Computed values

Ba6Ga2O8(O2) (space group I4/m) / HSE06 / calculated lowest direct bandgap: 4.30 eV / bandgap calculated with spin–orbit coupling (SOC): 4.19 eV
Sb2ScAlO6 (space group R3m) / SevenNet-l3i5+D3(BJ) (machine-learned potential) / Θ_D (elastic): 387.6 K
vacancy-ordered double perovskite Cs2PtCl6 / LDA / average ε_∞: 3.297 / long-wavelength refractive index n_∞ averaged over polarisation directions: 1.816 / Δn (n_e − n_o): 0.000; vs experiment: refractive index 1.757 (on a powder)
Cr1 F6 Mo1 (space group R-3, #148) / HSE06 / calculated lowest direct bandgap: 4.08 eV